DFT results

Mg$_{14}$ZnCoO$_{16}$ [P4/mmm, #123] | r2SCAN+U | mass-specific isochoric heat capacity at 298 K 0.828 kJ/(kg K)
Ba2Sb2O2Se3 [C2/m] | HSE06 + spin-orbit coupling | ratio of electrical conductivity to relaxation time along the highest-conductivity axis at 900 K without doping 0.0053 ×10¹⁸ per Ω m s | undoped electrical conductivity over relaxation time along the second principal axis at 900 K 0.0022 ×10¹⁸ per Ω m s | electrical conductivity divided by relaxation time (undoped, third-best conducting axis, 900 K) 0.00040 ×10¹⁸ per Ω m s
Rb2Ga2P2S9 [Pmn21] | r2SCAN+rVV10 and r2SCAN | C$_{11}$ 62.6 GPa | C$_{12}$ 6.1 GPa | C$_{13}$ 9.6 GPa | C$_{22}$ 28.0 GPa | C$_{23}$ 7.7 GPa | C$_{33}$ 37.3 GPa
Sr$_{2}$AuSbO$_{6}$ [C2/m, #12] | r2SCAN meta-GGA | enthalpy of formation -2.04 eV per atom
CaMnSe$_{2}$ [R$\bar{3}$m, #166] | r2SCAN shifted to the HSE06 gap | refractive index in the long-wavelength limit 2.44 | high-frequency dielectric constant ε$_{∞}$ 5.94 | refractive index at 589 nm 2.57 | Δn (long-wavelength limit) 0.026 | double refraction for 589 nm light 0.035 | Abbe number V$_{d}$ 14
Mg$_{2}$Sc$_{2}$O$_{5}$ [P6$_{3}$/mmc, #194], uniaxial strain ∥ [1$\bar{1}$00]: -1.5% | MN15-L | computed bandgap 3.72 eV
V$_{6}$GaSb [Pm$\bar{3}$, #200] | r2SCAN meta-GGA | average volume per atom 14.2 Å³/atom
NaCl-type cadmium selenide, electron carriers | r2SCAN + spin-orbit coupling (remark: The undoped crystal's own electrons and holes change the coefficient by 10 μV/K or more up to 10¹⁹ per cm³ at 300 K, up to 10²⁰ at 600 K and up to 10²⁰ at 900 K, and the second set's often at heavier doping and lower temperature too. Those values, of which some even have their sign reversed, hang on the overlap, and on giving electrons and holes the same relaxation time. r2SCAN can close a real gap. HSE06 gives these bands a gap of 0.27 eV) | S at carrier concentration 1e+18 cm⁻³ and T = 900 K 16 uV/K | S at carrier concentration 1e+19 cm⁻³ and T = 900 K 12 uV/K | S at carrier concentration 1e+20 cm⁻³ and T = 900 K -33 uV/K
Sr$_{2}$MgIrGa$_{2}$ [Ibam, #72] | r2SCAN meta-GGA | σ$_{abs}$/V for a small spherical nanoparticle in water at λ = 400–700 nm 22 μm²/μm³ | σ$_{abs}$/V for a small spherical nanoparticle in water at λ = 700–1350 nm 7.4 μm²/μm³
C14 CaMg$_{2}$ | r2SCAN0 | average volume per atom 28.5 Å³/atom [experiment: volume 28.62 Å³/atom (diffraction)]
Ta$_{4}$WMo$_{3}$ [Pmmm, #47], neutral molybdenum-site vacancy (site 2 of 2), 32-atom host supercell | r2SCAN meta-GGA | avg. 1NN radial relaxation around the defect (+ outward, − inward) -0.045 Å | displacement d$_{max}$ of the most displaced host atom 0.049 Å
Ti$_{5}$Rh$_{6}$Zn [Immm, #71] | r2SCAN meta-GGA | σ$_{abs}$/V for a small spherical nanoparticle in water at λ = 400–700 nm 9.3 μm²/μm³ | σ$_{abs}$/V for a small spherical nanoparticle in water at λ = 700–1350 nm 5.6 μm²/μm³